First-principles data

C22H40N2O4 in P-1 / r2SCAN+rVV10 / minimum H–O interatomic distance 1.02 Å / minimum C–H interatomic distance 1.08 Å / minimum C–O interatomic distance 1.22 Å / minimum C–N interatomic distance 1.33 Å
CrNbO4 in C2/m / r2SCAN+U / vibrational free energy F_vib at T = 50 K 75 meV/atom / vibrational free energy F_vib at T = 100 K 75 meV/atom / vibrational free energy F_vib at T = 200 K 68 meV/atom / vibrational free energy F_vib at T = 298 K 55 meV/atom / vibrational free energy F_vib at T = 600 K -19 meV/atom / vibrational free energy F_vib at T = 1000 K -173 meV/atom
Y3AgAu2Zn2In in Amm2 / r2SCAN meta-GGA / EFG tensor eigenvalue V_zz for Ag -3.18 ×10²¹ V/m² / η of the EFG at Ag 0.52 / EFG tensor eigenvalue V_zz for Zn -2.31 ×10²¹ V/m² / η of the EFG at Zn 0.30 / Zn quadrupolar coupling constant C_Q (absolute value) 6.81 MHz / highest Zn NQR frequency 2.01 MHz
RbLi2BN2 in I4/mmm, constrained to the KLi2BN2 lattice / HSEsol / computed band gap E_g 4.63 eV
Sc2Be2C2S in R-3m / r2SCAN meta-GGA / ρ_calc 3.37 g/cm³ / energy above the lowest-energy combination of other phases 33 meV/atom / E_coh 5.81 eV atom⁻¹
PtSn on 6H-SiC(0001) / r2SCAN with HSE06 band edges (remark: this method failed its lab check) / φ_Bn 1.51 eV / φ_Bp 1.40 eV
Ba2GeAsP in P2_1/m / r2SCAN+rVV10 / optical dielectric constant (real part, 633 nm) 5.6 / absorptive part ε_2 of the complex permittivity for 633 nm light 4.8
LaMnSi2 in Cmcm / r2SCAN meta-GGA / interband ε_2 at 0.5 eV 53 / interband ε_2 at 0.75 eV 41 / interband ε_2 at 1 eV 32 / interband ε_2 at 1.25 eV 24 / interband ε_2 at 1.5 eV 24 / interband ε_2 at 2 eV 21
Sr2NpHfO6 in C2/m / r2SCAN meta-GGA / minimum Hf–O interatomic distance 2.09 Å / minimum Np–O interatomic distance 2.23 Å / minimum Sr–O interatomic distance 2.50 Å
Sc3Ru2Zn in P-3m1, 99Ru Mössbauer spectrum / r2SCAN meta-GGA / average Mössbauer isomer shift (IS) referenced to ruthenium metal 0.00 mm/s
HfSnO4 in I41md / r2SCAN meta-GGA / energy spacing of the two uppermost valence bands 0.49 eV
NaHgNpBr6 in P312 / r2SCAN+U / EFG tensor eigenvalue V_zz for Na 0.062 ×10²¹ V/m² / η of the EFG at Na 0.36 / Na quadrupolar coupling constant C_Q (absolute value) 0.156 MHz / highest Na NQR frequency 0.080 MHz / EFG tensor eigenvalue V_zz for Br 22.9 ×10²¹ V/m² / η of the EFG at Br 0.52
Ti3Cu4 in I4/mmm, +2% biaxial strain in the (001) plane, other dimensions held / r2SCAN meta-GGA / density of states within about 0.2 eV of the Fermi energy 0.406 states/eV per atom / spin polarization near the Fermi level -6.57 % / largest local magnetic moment (spin contribution) 0.392 μB / E_strained − E_unstrained 10.65 meV/atom / mean biaxial stress (tension positive) 5.985 GPa; vs experiment: unstrained Ti3Cu4 (I4/mmm): ordered moment 0.17 μB (single crystal, for Ti, 5 K, single-crystal neutron diffraction)
Ba3Zn4Sn4 in Immm / r2SCAN meta-GGA / bare Drude plasma energy 2.48 eV / smallest eigenvalue of the unscreened plasma frequency tensor 1.14 eV / lowest plasmon energy 10.77 eV / solar-weighted absorptance of an optically thick sample 50 % / visible transmittance T_vis at a film thickness of 10 nm 20 % / width of the hyperbolic region 0.20 eV
MnZr2Se4 in C2/m / r2SCAN meta-GGA (remark: metallic, and in good metals electrons carry most of the heat) / Pugh's ductility index (B/G) 1.64 / longitudinal elastic wave velocity (v_l) 4.40 km/s / transverse elastic wave velocity v_t 2.55 km/s / average elastic wave velocity v_m 2.83 km/s / θ_D 300 K / minimum lattice thermal conductivity 0.67 W/(m·K)
Ag3InF8 in P1 / r2SCAN meta-GGA / electron m* at 11° relative to [10−1] 0.43 m_0 / electron m* at 23° relative to [101] 0.81 m_0 / m_e* (⊥ ac) 11 m_0
P42/mnm RuO2(110) on Pc Ag2ZnSiS4(010) / r2SCAN+rVV10 / shortest distance across the interface 1.91 Å / interface dipole potential step ΔV -0.28 eV
Sc3MgPd4 in I4/mmm / r2SCAN meta-GGA / B_0 115 GPa
V3Fe in Pm-3n, (001)-plane biaxial strain: -0.75% / r2SCAN meta-GGA / density of states within about 0.2 eV of the Fermi energy 0.752 states/eV per atom / E_strained − E_unstrained 2.092 meV/atom / mean biaxial stress (tension positive) -3.730 GPa
platinum substitution for nickel at the NiGe(212)/Ge(001) interface, areal density 1.55 × 10¹⁴ cm⁻² / HSE06 hybrid DFT (remark: a coarse k-mesh; an idealized interface; the same calculation in r2SCAN failed its lab check) / electron Schottky barrier height shift, doped minus undoped -0.01 eV
HfMn6Sn6 in P6/mmm, dilute Nb solute / r2SCAN meta-GGA (remark: it replaces Mn) / E_sol at the solubility limit 0.16 eV / misfit volume ΔV 5.9 Å³ per solute atom / solute magnetic moment 0.4 μB
CaZn in Pnma / r2SCAN meta-GGA / G 12.9 GPa / Young's modulus E 34.3 GPa / Poisson's ratio (μ) 0.33 / ρ_calc 3.33 g/cm³ / B 32.6 GPa / universal elastic anisotropy index 2.3; vs experiment: CaZn (CrB type, Cmcm): density 3.23 g/cm³ (X-ray density, X-ray diffraction)
C32H28MnO10 in P-1 / r2SCAN+rVV10 / VB1–VB2 splitting in the spin channel of the VBM 0.32 eV
Pt2CuZn4 in P2_1/c / r2SCAN meta-GGA / EFG tensor eigenvalue V_zz for Cu -9.67 ×10²¹ V/m² / η of the EFG at Cu 0.03 / Cu quadrupolar coupling constant C_Q (absolute value) 51.5 MHz / highest Cu NQR frequency 25.7 MHz
Ru2Si3 in I4/mmm / DFT (PBEsol) / average volume per atom 12.8 Å³/atom; vs experiment: Ru2Si3 (P-4c2): volume 13.47 Å³/atom (diffraction)
ScHfNi2Ga4 in Amm2 / r2SCAN meta-GGA / avg. Im ε_inter for λ from 800 to 2500 nm 27
Pd2PtSn4 in C2/m / r2SCAN meta-GGA / C11 213 GPa / C12 74.2 GPa / C13 62.9 GPa / C22 96.7 GPa / C23 86.3 GPa / C33 142 GPa
TiRhCu in Pnma / r2SCAN meta-GGA / minimum Ti–Rh interatomic distance 2.55 Å / closest Cu–Cu contact distance 2.58 Å
C10H10Br2Cl4N2O2U in C2/m / r2SCAN+rVV10 / Br quadrupolar coupling constant C_Q (absolute value) 583 MHz / highest Br NQR frequency 294 MHz
C15H14Cl2 in P-1 / r2SCAN+rVV10 / energy spacing of the two uppermost valence bands 0.00 eV
CuTe2Cl in P2_1/c / HSE06 hybrid DFT / computed band gap E_g 1.20 eV; vs experiment: optical gap 1.2 eV (single crystal, 298 K, spectral reflectance)
YSc2N in R-3m / r2SCAN meta-GGA / plasma frequency 2.20 eV / Fermi-surface rms average of v_F 2.13 ×10⁵ m/s / ρ_0λ product 23.4 ×10⁻¹⁶ Ω m² / lowest plasma frequency ω_p 1.37 eV / maximum plasma energy ħω_p 2.52 eV / ρ × λ (best axis) 18.7 ×10⁻¹⁶ Ω m²